GeP₃ (R3̄m, #166) was studied in r²SCAN+rVV10 (remark: without LO-TO splitting), where its top zone-centre optical mode equals 421 1/cm.
TiFePtNi (P4mm) was studied in MACE-MPA-0 (machine-learned potential) (remark: without LO-TO splitting), where its top zone-centre optical mode equals 240 1/cm.
LiHSe (Cc, #9) (-0.8% strain applied along the [001] axis) was studied in DFT-HSE06 (remark: without LO-TO splitting), where its top zone-centre optical mode equals 2391 1/cm.
La₂HfZrN₂O₄ (C2, #5) was studied in r²SCAN+D3(BJ) (remark: without LO-TO splitting), where its top zone-centre optical mode equals 835 1/cm.
Within SevenNet-0 (machine-learned potential), ZrPdAgTl (F4̄3m, #216) (remark: without LO-TO splitting) is found to have a top zone-centre optical mode of 130 1/cm.
Dy₂(SO₃)₂(SO₄)·2H₂O (C2/c, #15) was studied in DFT-r2SCAN (remark: without LO-TO splitting), where its top zone-centre optical mode equals 3657 1/cm.
NiAlGe (F4̄3m, #216) (+2.4% strain along the [110] axis, no transverse cell relaxation) was studied in DFT-PBEsol (remark: without LO-TO splitting), where its top zone-centre optical mode equals 285 1/cm.
Within r²SCAN+U, NbVO₅ (P2₁/c, #14) (remark: without LO-TO splitting) is found to have a top zone-centre optical mode of 1040 1/cm.
HfSnSe4 (C2/m) was studied in rVV10 (remark: without LO-TO splitting), where its top zone-centre optical mode equals 211 1/cm.
Within r²SCAN+rVV10, AgInSiSe4 (I-4) (remark: without LO-TO splitting) is found to have a top zone-centre optical mode of 415 1/cm.
MgHgS₂ (P4̄m2, #115) (-3% strain applied along the [100] axis) was studied in DFT-r2SCAN (remark: without LO-TO splitting), where its top zone-centre optical mode equals 351 1/cm.
SrAl₂Ge₂O₈ (P3̄, #147) was studied in DFT-r2SCAN (remark: without LO-TO splitting), where its top zone-centre optical mode equals 1080 1/cm.
Within DFT-PBEsol, BaPtInSn₂ (Imm2, #44) (+1.6% biaxial strain parallel to (001), zero out-of-plane strain) (remark: without LO-TO splitting) is found to have a top zone-centre optical mode of 170 1/cm.
Within PET-MAD-S 1.6 (machine-learned potential), InB3P2Sb2 (P-4m2) (remark: without LO-TO splitting) is found to have a top zone-centre optical mode of 671 1/cm.
NaLi2N (I-4m2) was studied in WC (remark: without LO-TO splitting), where its top zone-centre optical mode equals 693 1/cm.
Within DFT-r2SCAN, ScInN₂ (R3m, #160) (-1.5% biaxial strain parallel to (0001), zero out-of-plane strain) (remark: without LO-TO splitting) is found to have a top zone-centre optical mode of 616 1/cm.
InAlPSb (P3m1) was studied in AM05 (remark: without LO-TO splitting), where its top zone-centre optical mode equals 340 1/cm.
Al₃GaS₄Se₂ (Cm, #8) (lattice parameters set to Al₃InS₄Se₂ values) was studied in DFT-r2SCAN (remark: without LO-TO splitting), where its top zone-centre optical mode equals 481 1/cm.
Within MACE-MPA-0 (machine-learned potential), CoRuAl (I4mm, #107) (remark: without LO-TO splitting) is found to have a top zone-centre optical mode of 240 1/cm.
Within PET-OMat-S (machine-learned potential), CoNi4Cu3 (Cmm2) (remark: without LO-TO splitting) is found to have a top zone-centre optical mode of 286 1/cm.
KTl(CN)₄ (I4₁/a, #88) was studied in DFT-r2SCAN (remark: without LO-TO splitting), where its top zone-centre optical mode equals 2243 1/cm.
Experimentally, MnTiO3 (R-3) has a highest zone-centre phonon of 684 cm⁻¹ (ilmenite, ceramic, 300 K, Raman spectroscopy). pyrophanite (MnTiO₃) was studied in revPBE (remark: without LO-TO splitting), where its top zone-centre optical mode equals 623 1/cm.
Pb₂SnZnSe₄ (Pm, #6) was studied in DFT-r2SCAN (remark: without LO-TO splitting), where its top zone-centre optical mode equals 208 1/cm.
Within DFT-r2SCAN, PbCd₃Se₂Te₂ (Amm2, #38) (remark: without LO-TO splitting) is found to have a top zone-centre optical mode of 188 1/cm.
MgSiSe₃ (R3̄, #148) was studied in DFT-r2SCAN (remark: without LO-TO splitting), where its top zone-centre optical mode equals 393 1/cm.
Within PET-OMAD-S (machine-learned potential), In3Ga2B2P7 (R3m) (remark: without LO-TO splitting) is found to have a top zone-centre optical mode of 706 1/cm.
When YbS (Fm-3m) is measured, the zone-centre TO phonon is 203 cm⁻¹ (77 K, IR). Within AM05, rock salt YbS (remark: without LO-TO splitting) is found to have a top zone-centre optical mode of 237 1/cm.
BaPb₂V₆O₁₈ (C2, #5) (sheared by +1.5% between the [001] and [010] axes) was studied in DFT-PBEsol (remark: without LO-TO splitting), where its top zone-centre optical mode equals 965 1/cm.
Within DFT-PBEsol, Ag₂Rh₅ (I4/mmm, #139) (+2% strain applied along the [001] axis) (remark: without LO-TO splitting) is found to have a top zone-centre optical mode of 233 1/cm.
Within r²SCAN+rVV10, Zn₃BeTe₄ (P4̄3m, #215) (remark: without LO-TO splitting) is found to have a top zone-centre optical mode of 419 1/cm.
InGa3AlP5 (R3m) was studied in DFT-r2SCAN (remark: without LO-TO splitting), where its top zone-centre optical mode equals 453 1/cm.
Sr₂HfSe₄ (I4/mmm, #139) was studied in DFT-PBEsol (remark: without LO-TO splitting), where its top zone-centre optical mode equals 261 1/cm.